## xenotime YPO4 (I41/amd)
PET-OMAD-S (machine-learned potential) results
mean linear thermal expansion coefficient at 300 K: 4.663 10⁻⁶/K
thermal expansion coefficient across the c axis at 300 K: 4.238 10⁻⁶/K
thermal expansion coefficient along the c axis at 300 K: 5.514 10⁻⁶/K
mean Grüneisen parameter at 300 K: 0.825
heat capacity at constant pressure at 300 K: 101.22 J/(mol K)
entropy at 298.15 K: 94.56 J/(mol K)
measured: linear thermal expansion coefficient = 5.7 10⁻⁶/K (zircon, 298 to 1273 K, dilatometer), linear thermal expansion coefficient = 5.4 10⁻⁶/K (xenotime, high-temperature XRD), linear thermal expansion coefficient = 6 10⁻⁶/K (zircon, along c, 293 to 1293 K, high-temperature XRD), heat capacity = 99.24 J/(mol K) (298.15 K, experimental value quoted from Gavrichev et al. 2010), standard entropy = 93.84 J/(mol K) (298.15 K, experimental value quoted from Gavrichev et al. 2010)

## In4SbAs3 (P-43m)
DFT (PBEsol) results
mean linear thermal expansion coefficient at 300 K: 5.295 10⁻⁶/K
mean Grüneisen parameter at 300 K: 0.615
heat capacity at constant pressure at 300 K: 191.84 J/(mol K)
entropy at 298.15 K: 325.12 J/(mol K)

## rock-salt LaTe (Fm-3m)
DFT (PBEsol) results
mean linear thermal expansion coefficient at 300 K: 11.46 10⁻⁶/K
mean Grüneisen parameter at 300 K: 1.697
heat capacity at constant pressure at 300 K: 50.60 J/(mol K)
entropy at 298.15 K: 89.98 J/(mol K)
measured: linear thermal expansion coefficient = 18 10⁻⁶/K (293 to 573 K, X-ray)

## rock-salt CaSe (Fm-3m)
DFT (PBEsol) results
mean linear thermal expansion coefficient at 300 K: 14.60 10⁻⁶/K
mean Grüneisen parameter at 300 K: 1.465
heat capacity at constant pressure at 300 K: 48.48 J/(mol K)
entropy at 298.15 K: 69.66 J/(mol K)
measured: heat capacity = 11.5 cal/(mol K) (298.15 K), standard entropy = 67 J/(mol K) (B1, 298.15 K)

## C4NbTi3 (Pm-3m, cubic)
PET-OMAD-S (machine-learned potential) results
mean linear thermal expansion coefficient at 300 K: 7.494 10⁻⁶/K
mean Grüneisen parameter at 300 K: 1.961
heat capacity at constant pressure at 300 K: 142.80 J/(mol K)
entropy at 298.15 K: 110.96 J/(mol K)

## 9R Li (R-3m, rhombohedral)
DFT (PBEsol) results
mean linear thermal expansion coefficient at 300 K: 35.39 10⁻⁶/K
thermal expansion coefficient across the c axis at 300 K: 32.43 10⁻⁶/K
thermal expansion coefficient along the c axis at 300 K: 41.30 10⁻⁶/K
mean Grüneisen parameter at 300 K: 0.767
heat capacity at constant pressure at 300 K: 23.45 J/(mol K)
entropy at 298.15 K: 26.67 J/(mol K)
measured: Li (Im-3m): linear thermal expansion coefficient = 45 10⁻⁶/K (298 K), Grüneisen parameter = 0.9 (298 K), heat capacity = 24.7 J/(mol K); Li (bcc, Im-3m): linear thermal expansion coefficient = 46 10⁻⁶/K (300 K), standard entropy = 28 J/(mol K) (298 K)

## rock salt CNb (Fm-3m, cubic)
DFT (PBEsol) results
mean linear thermal expansion coefficient at 300 K: 5.640 10⁻⁶/K
mean Grüneisen parameter at 300 K: 1.940
heat capacity at constant pressure at 300 K: 37.54 J/(mol K)
entropy at 298.15 K: 35.18 J/(mol K)
measured: linear thermal expansion coefficient = 6.65 10⁻⁶/K (293 to 1373 K), heat capacity = 36.74 J/(mol K) (296.11 K), standard entropy = 8.9 cal/(mol K) (298 K)

## LaYS2 (P4/mmm)
PET-OMAD-S (machine-learned potential) results
mean linear thermal expansion coefficient at 300 K: 7.664 10⁻⁶/K
mean Grüneisen parameter at 300 K: 1.286
heat capacity at constant pressure at 300 K: 93.64 J/(mol K)
entropy at 298.15 K: 129.28 J/(mol K)